calcium magnesium nickel nitride Ca2MgNi3N3 (#131) by r2SCAN (remark: the magnetic order is undecided) => largest site-resolved magnetic moment 0.71 Bohr magnetons, magnetization 0.18 T, Fermi-level spin polarization magnitude 16 %, magnetic energy difference ΔE = E_other − E_FM (lowest-energy other order) 0.0 meV per magnetic atom
ScNb2Zn2 intermetallic (#139) by r2SCAN (remark: the magnetic order is undecided) => largest site-resolved magnetic moment 0.16 Bohr magnetons, magnetization 0.00 T, Fermi-level spin polarization magnitude 0.0 %, magnetic energy difference ΔE = E_other − E_FM (lowest-energy other order) 0.0 meV per magnetic atom
chromium rhenium boride Cr3ReB2 (#42) by r2SCAN => largest site-resolved magnetic moment 1.22 Bohr magnetons, magnetization 0.00 T, Fermi-level spin polarization magnitude 1 %, magnetic energy difference ΔE = E_other − E_FM (lowest-energy other order) -16 meV per magnetic atom
TaV2Si (Ama2) by r2SCAN => largest site-resolved magnetic moment 0.31 Bohr magnetons, magnetization 0.18 T, Fermi-level spin polarization magnitude 39 %, magnetic energy difference ΔE = E_other − E_FM (lowest-energy other order) 7 meV per magnetic atom
barium calcium antimonide BaCaSb (#189) by r2SCAN+rVV10 => largest site-resolved magnetic moment 0.20 Bohr magnetons, magnetization 0.11 T, Fermi-level spin polarization magnitude 99 %, magnetic energy difference ΔE = E_other − E_FM (lowest-energy other order) 15 meV per magnetic atom
Cu3Sr2O4Br2 (#139) by r2SCAN => largest site-resolved magnetic moment 0.66 Bohr magnetons
MnFeNi2 intermetallic (#225) by r2SCAN => largest site-resolved magnetic moment 3.72 Bohr magnetons, magnetization 2.10 T, Fermi-level spin polarization magnitude 78 %, magnetic energy difference ΔE = E_other − E_FM (lowest-energy other order) 36 meV per magnetic atom
cadmium nickel oxide CdNi2O3 (#164) by r2SCAN+U => largest site-resolved magnetic moment 1.69 Bohr magnetons, magnetization 0.00 T, magnetic energy difference ΔE = E_other − E_FM (lowest-energy other order) -53 meV per magnetic atom
MnCrMoO6 (C2/m) by r2SCAN => largest site-resolved magnetic moment 2.46 Bohr magnetons, magnetization 0.00 T, magnetic energy difference ΔE = E_other − E_FM (lowest-energy other order) -39 meV per magnetic atom
RuCeGeSi (#63) by r2SCAN => largest site-resolved magnetic moment 0.88 Bohr magnetons, magnetization 0.00 T, Fermi-level spin polarization magnitude 0.0 %, magnetic energy difference ΔE = E_other − E_FM (lowest-energy other order) -4 meV per magnetic atom
potassium manganese bromide K2MnBr6 (#225) by r2SCAN+rVV10 => largest site-resolved magnetic moment 3.15 Bohr magnetons, magnetization 0.00 T, magnetic energy difference ΔE = E_other − E_FM (lowest-energy other order) -7 meV per magnetic atom
rubidium vanadium oxide RbVO2 (#122) by r2SCAN => largest site-resolved magnetic moment 1.46 Bohr magnetons, magnetization 0.35 T, magnetic energy difference ΔE = E_other − E_FM (lowest-energy other order) 13 meV per magnetic atom
copper nickel oxide CuNi4O5 (#87) by r2SCAN => largest site-resolved magnetic moment 1.57 Bohr magnetons, magnetization 0.00 T, magnetic energy difference ΔE = E_other − E_FM (lowest-energy other order) -109 meV per magnetic atom
Mn6FeIr3 (Cmmm) by r2SCAN (remark: the magnetic order is undecided) => largest site-resolved magnetic moment 3.62 Bohr magnetons, magnetization 0.00 T, Fermi-level spin polarization magnitude 0.0 %, magnetic energy difference ΔE = E_other − E_FM (lowest-energy other order) -232 meV per magnetic atom
sodium chromium selenide NaCrSe2 (#166) by r2SCAN (remark: the magnetic order is undecided) => largest site-resolved magnetic moment 2.97 Bohr magnetons, magnetization 0.42 T, magnetic energy difference ΔE = E_other − E_FM (lowest-energy other order) 0.0 meV per magnetic atom [expt.: ordered moment 2.36 μB (for Cr, powder neutron diffraction), saturation moment per atom 0.75 μB (single crystal, in a saturating field, 2 K, SQUID magnetometry)]
BeEuSiO4 (#173) by r2SCAN+rVV10 (remark: the magnetic order is undecided) => largest site-resolved magnetic moment 6.79 Bohr magnetons, magnetization 0.99 T, magnetic energy difference ΔE = E_other − E_FM (lowest-energy other order) 1 meV per magnetic atom
zirconium titanium sulfide Zr3TiS6 (#12) by r2SCAN => largest site-resolved magnetic moment 0.68 Bohr magnetons, magnetization 0.00 T, Fermi-level spin polarization magnitude 0.0 %, magnetic energy difference ΔE = E_other − E_FM (lowest-energy other order) -3 meV per magnetic atom
cesium copper titanium chloride Cs2CuTiCl6 (#139) by HSE06 => largest site-resolved magnetic moment 0.83 Bohr magnetons, magnetization 0.04 T, magnetic energy difference ΔE = E_other − E_FM (lowest-energy other order) 0.0 meV per magnetic atom
palladium uranium oxide PdUO4 (#139) by r2SCAN+rVV10 => largest site-resolved magnetic moment 0.69 Bohr magnetons, magnetization 0.00 T, magnetic energy difference ΔE = E_other − E_FM (lowest-energy other order) -21 meV per magnetic atom
MnCo2PdN (P4/mmm) by PBE => largest site-resolved magnetic moment 2.90 Bohr magnetons, magnetization 1.36 T, Fermi-level spin polarization magnitude 26 %, magnetic energy difference ΔE = E_other − E_FM (lowest-energy other order) 56 meV per magnetic atom
gadolinium iridium hydride GdIrH6 (#216) by HSE06 => largest site-resolved magnetic moment 6.94 Bohr magnetons, magnetization 0.98 T, magnetic energy difference ΔE = E_other − E_FM (lowest-energy other order) 1 meV per magnetic atom
lithium manganese cadmium phosphide Li2Mn4CdP4 (#6) by r2SCAN => largest site-resolved magnetic moment 3.81 Bohr magnetons, magnetization 0.00 T
Co2NiBe3 intermetallic (#129) by r2SCAN (remark: the magnetic order is undecided) => largest site-resolved magnetic moment 0.36 Bohr magnetons, magnetization 0.00 T, Fermi-level spin polarization magnitude 0.0 %, magnetic energy difference ΔE = E_other − E_FM (lowest-energy other order) -1 meV per magnetic atom
MnFeO5P (#15) by r2SCAN+U => largest site-resolved magnetic moment 4.18 Bohr magnetons, magnetization 0.00 T, magnetic energy difference ΔE = E_other − E_FM (lowest-energy other order) -117.1 meV per magnetic atom